First-principles data

According to PBEsol+DMFT, RuAl$_3$ in P6$_3$/mmc (-2% biaxial strain parallel to (11$\bar{2}$0)) has a largest lasting moment of a d shell in the paramagnet of 0.037 μB, a largest instantaneous moment of a d shell of 1.347 μB and a mass enhancement of the quasiparticles of 1.049. According to r2SCAN, Rh$_5$Al$_3$ in Cmmm has a formation energy of -0.8 eV/atom. According to r2SCAN, ordered W$_{0.5}$Mo$_{0.5}$Ge$_2$ in P4/mmm has a colour CIELAB (L*) of 80, a colour CIELAB (a*) of 2, a colour CIELAB (b*) of -3 and a colour CIELAB (C*) of 3. At the r2SCAN+rVV10 level, amorphous (HfO$_2$)$_{0.582}$(Al$_2$O$_3$)$_{0.184}$(Sc$_2$O$_3$)$_{0.082}$(SiO$_2$)$_{0.152}$ (remark: a learned potential made the glass) shows a density of 6.313 g/cm³, a Young's modulus of 141.190 GPa, a mean coordination of the cations of 5.507, a mean bond length of 1.993 Å and a formation energy of -3.495 eV/atom. At the r2SCAN level, Sr4Mg3Al5 in P63/mmc shows a calculated band gap of 0.0 eV. At the r2SCAN level, La3Ir2Ga9 in Immm shows an electrons per atom (filled shells, La 5d) of 2.2, a band centre from the Fermi level (filled shells, La 5d) of -2.76 eV, an electrons per atom (filled shells, La 4f) of 0.2, a band centre from the Fermi level (filled shells, La 4f) of -1.78 eV, an electrons per atom (filled shells, Ir 5d) of 8.0 and a band centre from the Fermi level (filled shells, Ir 5d) of -2.67 eV. According to HSE06, SbBP2 in P3m1 has a formation energy of 0.2 eV/atom. At the HSE06 level, Ag$_4$BeF$_6$ in Cc shows a calculated band gap of 2.3 eV. According to r2SCAN+U, CaMnF$_4$ in C2/c has a hole mass (at 2° from [10−1]) of 3.5 m_e, a hole mass (along b) of 9.8 m_e and a hole mass (at 21° from [101]) of 26 m_e. According to PET-MAD-S 1.6 (machine-learned potential), Au$_2$CdSnS$_3$Se in Cm (keeping the Ag$_2$CdSnS$_3$Se lattice) has a lowest optical phonon at the zone centre (negative if imaginary) of 32.60 cm⁻¹. According to r2SCAN, cubic double perovskite Sr$_2$MgTeO$_6$ has a shear modulus of 93.2 GPa, a Young's modulus of 228 GPa, a Poisson ratio of 0.22, a density of 5.65 g/cm³, a hydrostatic bulk modulus of 136 GPa and a universal anisotropy index of 0.04. According to HSE06+D3(BJ), 3R-MoSSe in R3m (+1.5% biaxial strain in the (0001) plane, other dimensions held) has a calculated band gap of 1.1 eV. Experiment gives MoSSe (Janus 1H monolayer, P3m1) an optical gap of 1.75 eV (monolayer, 77 K, photoluminescence). At the PBEsol level, Ni$_9$Ge(111) in P4/m shows a work function of 4.7 eV. According to r2SCAN, Ce2CrN3 in Immm has a formation energy of -1.5 eV/atom. At the r2SCAN level, pyrochlore Sc$_2$Ge$_2$O$_7$ shows a bulk modulus of 235 GPa. According to Boltzmann equation in r2SCAN, CuGaTeS in Cc has a share of the lattice thermal conductivity that is tunnelling between modes at 300 K by the Boltzmann equation in r2SCAN of 0.96 %, a ratio of the best direction's lattice thermal conductivity to the worst's at 300 K by the Boltzmann equation in r2SCAN of 1.27, a lattice thermal conductivity in its worst direction at 300 K by the Boltzmann equation in r2SCAN of 7.06 W/(m K), a mean width of the phonons, as a share of their frequency, at 300 K by the Boltzmann equation in r2SCAN of 1.85 % and a mean lattice thermal conductivity in r2SCAN at 300 K of 8.02 W/(m K). At the HSE06 level, ordered Mg$_{0.5}$Zn$_{0.5}$Te in P$\bar{4}$m2 shows a formation energy of -0.8 eV/atom. At the r2SCAN+rVV10 level, RbNaZnS$_2$ in C2/c shows an energy above hull of 17 meV/atom, a cohesive energy of 3.17 eV/atom and a density of 3.17 g/cm³. At the rVV10 level, Ti3S2Se4 in P3m1 (remark: without LO-TO splitting) shows a highest zone-center phonon frequency of 339 cm-1. According to r2SCAN+rVV10, La3In5S12 in Ia-3d has an elastic constant (C11) of 97.2 GPa, an elastic constant (C12) of 57.3 GPa and an elastic constant (C44) of 29.3 GPa. According to r2SCAN with HSE06 band edges, antisite gallium on the silicon sublattice in Ga$_2$Si$_2$O$_7$ in P2$_1$/c (remark: further charges may be stable) has a transition level above valence band (+2/0) of 0.35 eV, a transition level below conduction band (+2/0) of 5.48 eV, a transition level above valence band (0/-1) of 1.61 eV and a transition level below conduction band (0/-1) of 4.22 eV. At the PBEsol level, Ga$_6$AlPSb$_6$ in Imm2 (remark: doubtful: the gap is so narrow that the bands may be inverted) shows a hole mass (harmonic mean over directions) of 0.188 m_e. At the r2SCAN+U shifted to the HSE06 gap level, FeP$_4$O$_{11}$ in P$\bar{1}$ shows an onset of direct absorption at 1 per μm of 5.91 eV, a calculated onset above band gap of 1.96 eV, an onset of direct absorption at 10 per μm of 7.57 eV, a direct absorption at 589 nm of 0.00 per μm and an efficiency of an ideal solar cell 0.5 μm thick by direct absorption of 0.0 %. According to r2SCAN, 4H-Ge has a lattice thermal conductivity along a at 300 K by the Boltzmann equation in r2SCAN of 46.42 W/(m K), a lattice thermal conductivity along b at 300 K by the Boltzmann equation in r2SCAN of 46.42 W/(m K), a lattice thermal conductivity along c at 300 K by the Boltzmann equation in r2SCAN of 38.93 W/(m K), a free path beyond which half of the heat is carried at 300 K by the Boltzmann equation in r2SCAN of 231.3 nm, a mean lattice thermal conductivity with one isotope of each element at 300 K by the Boltzmann equation in r2SCAN of 49.67 W/(m K) and a share of the heat-carrying phonons' scattering that is by four-phonon collisions at 300 K by the Boltzmann equation in r2SCAN of 7.3 %. As measured, Ge (Fd-3m) has a thermal conductivity of 0.58 W/(cm K), or 58 W/(m K) (300 K, intrinsic). As measured, Ge (diamond, Fd-3m) has a thermal conductivity of 59.9 W/(m K) (300 K). According to r2SCAN, Y$_2$Co$_2$Si in C2/c has a formation energy of -0.4 eV/atom. According to r2SCAN+rVV10, YbAu$_4$ in I4/m has a volume of 19 Å³/atom. Measurements on YbAu4 (I4/m) find a volume of 18.13 Å³/atom (diffraction). At the r2SCAN level, TbZn$_2$ in Imma shows a colour CIELAB (L*) of 78, a colour CIELAB (a*) of 2, a colour CIELAB (b*) of 10 and a colour CIELAB (C*) of 11. At the HSE06+D3 level, C26H12F2N2O4 in P21/c (at 0.5 GPa) shows a volume of 10 Å³/atom. In experiments on C26H12F2N2O4 (P21/c) at ambient pressure, the volume is 10.64 Å³/atom (295 K, diffraction). According to r2SCAN, Hf3Pd2CuAl3 in P-62m has an interband ε2 (0.5 eV) of 34, an interband ε2 (0.75 eV) of 43, an interband ε2 (1 eV) of 47, an interband ε2 (1.25 eV) of 33, an interband ε2 (1.5 eV) of 31 and an interband ε2 (2 eV) of 28. At the PBEsol level, Ba$_3$TiAl$_2$O$_9$ in P$\bar{3}$m1 (keeping the Sr$_3$TiAl$_2$O$_9$ lattice) shows a density of states within about 0.4 eV of the Fermi level of 0.663 states/eV per atom. At the r2SCAN level, Ni$_2$AuGa in P4/mmm shows a field gradient Vzz (Ni) of -3.63 ×10²¹ V/m², a field gradient's asymmetry (Ni) of 0.26, a quadrupole coupling size (Ni) of 14.2 MHz, a highest NQR line (Ni) of 7.18 MHz, a field gradient Vzz (Ga) of -0.99 ×10²¹ V/m² and a field gradient's asymmetry (Ga) of 0.00. At the r2SCAN level, ZrCo4Si2 in P42/mnm shows a shear modulus of 69.1 GPa, a Young's modulus of 184 GPa, a Poisson ratio of 0.33, a density of 7.19 g/cm³, a hydrostatic bulk modulus of 178 GPa and a universal anisotropy index of 2.3.